First-principles data

Within r2SCAN meta-GGA, TlScS2 (space group R-3m) is found to have a total magnetic moment per atom of 0.00 μ_B/atom.

Within r2SCAN meta-GGA, tetragonal potassium rhodium oxide (K4RhO5) (space group I4) is found to have a crystal density of 3.26 g/cm^3, an energy relative to competing phases of 10 meV/atom and an E_coh of 3.56 eV atom⁻¹.

Ti2AlC MAX phase (space group P63/mmc) was studied in DFT (PBEsol), where its E_form equals -0.77 eV atom⁻¹.

Within r2SCAN meta-GGA, monoclinic calcium iron germanide (CaFe2Ge2) (space group C2/m) is found to have a total magnetic moment per atom of 0.00 μ_B/atom.

Within DFT (PBE), trigonal Ga3As2Sb (space group P3m1) (remark: doubtful: the k-mesh, or the interpolation on it, may be too coarse) is found to have an isotropic shear modulus μ (Hill approximation) of 30.28 GPa, a VRH-averaged elastic modulus E of 76.83 GPa, a second-order elastic constant C11 of 96.43 GPa, a second-order elastic constant C12 of 41.82 GPa, a Poisson's ratio (Voigt–Reuss–Hill average) of 0.269 and a theoretical Vickers hardness (H_v, empirical model) of 4.573 GPa.

monoclinic sodium gallium hydride (NaGaH3) (space group P21/c) was studied in r2SCAN meta-GGA, where its energy relative to competing phases equals -2 meV/atom.

Within DFT (PBEsol), BaGa2H2 (space group P-3m1) is found to have an E_form of -0.51 eV atom⁻¹.

Within DFT (PBEsol), α-quartz silicon(IV) oxide (+1.2% (0001) biaxial strain) is found to have a V/N of 13.2 A^3/atom. Experiment gives unstrained SiO2 (P3121) a volume of 12.56 Å³/atom (diffraction).

Within r2SCAN meta-GGA, orthorhombic CuLi4NBr2 (space group Immm) is found to have a bulk modulus K of 37 GPa.

tetragonal potassium chlorostannate (space group P4/mnc) was studied in DFT (PBE), where its V/N equals 30.2 A^3/atom. When it is measured, the volume is 27.61 Å³/atom (diffraction).

Within r²SCAN+rVV10, orthorhombic potassium barium tin antimonide (KBa3SnSb) (space group Pmc21) is found to have a crystal density of 4.49 g/cm^3, an energy relative to competing phases of 34 meV/atom and an E_coh of 3.18 eV atom⁻¹.

Within the Bethe-Salpeter equation (on r²SCAN's bands), orthorhombic calcium fluoride hydride (space group Pnma) is found to have a BSE binding energy of the lowest singlet exciton of 1.265 eV, a splitting between the lowest singlet and the lowest bright exciton of 25 meV, a splitting between the lowest singlet and the first non-dark singlet of 25 meV, a total oscillator strength of the lowest bright exciton of 4.23 per nm³ and an exciton singlet–triplet splitting of 483.4 meV.

Pd3Te2 (space group R32) was studied in r2SCAN meta-GGA, where its total magnetic moment per atom equals 0.00 μ_B/atom.

monoclinic neodymium iron aluminum oxide (Nd2FeAlO6) (space group P21/c) was studied in HSE06 hybrid DFT, where its E_form equals -3.03 eV atom⁻¹.

GaAlP2 (space group Pmc21) was studied in r²SCANh, where its total magnetic moment per atom equals 0.00 μ_B/atom.

cubic ReO3 (space group Pm-3m) (wavelength: 633, thickness: 10) was studied in r2SCAN meta-GGA, where its minimum plasma energy over polarizations equals 5.88 eV, its transparency bandwidth above the lowest plasmon energy equals 0.68 eV, its reflectance (633 nm) equals 88 %, its LSPR quality factor −ε′/ε″ (λ = 633 nm) equals 6.42, its L* equals 77 and its a* value equals 31.

Tl4CdF6 (space group C2/m) was studied in HSEsol, where its V/N equals 20.8 A^3/atom.

Within r2SCAN meta-GGA, the (210) facet of orthorhombic iridium platinum silicide (IrPtSi3) (space group Pnma) is found to have a vacuum work function of 4.84 eV.

Within r2SCAN meta-GGA, tetragonal Nb-Ta compound NbTa3 (space group P4/mmm) (constrained to the NbMo3 lattice) is found to have a ρλ figure of merit for basal-plane transport of 4.065 10⁻¹⁶ Ω m² and a ρ_0 × λ (∥ c) of 3.849 10⁻¹⁶ Ω m².

Within r2SCAN meta-GGA, monoclinic manganese scandium chromium selenide (MnScCrSe4) (space group P2/m) is found to have a calculated E_g of 0.00 eV.

Within DFT (PBEsol), rhombohedral zinc silicon nitride (space group R-3m) (-1% (11-20) biaxial strain) is found to have a calculated smallest direct gap of 2.848 eV.

hcp elemental cadmium (space group P63/mmc) was studied in DFT-LDA, where its density of states within about 0.2 eV of the Fermi energy equals 0.221 states/eV per atom and its Fermi-surface average of v_F equals 14.10 10⁵ m/s.

Within DFT (PBEsol), ZrTi2N3 (space group P-3m1) is found to have an intrinsic resistivity at 300 K of 16.3 μΩ-cm.

Within DFT (PBEsol), tetragonal Ca3BN3 (space group P4/mmm) (-2.4% (001) biaxial strain) is found to have a second-order elastic constant C33 of 150.2 GPa, a second-order elastic constant C44 of 9.72 GPa, a strain energy of 10.19 meV/atom, an average in-plane stress (tensile positive) of -4.937 GPa and a Poisson's ratio (Voigt–Reuss–Hill average) of 0.353.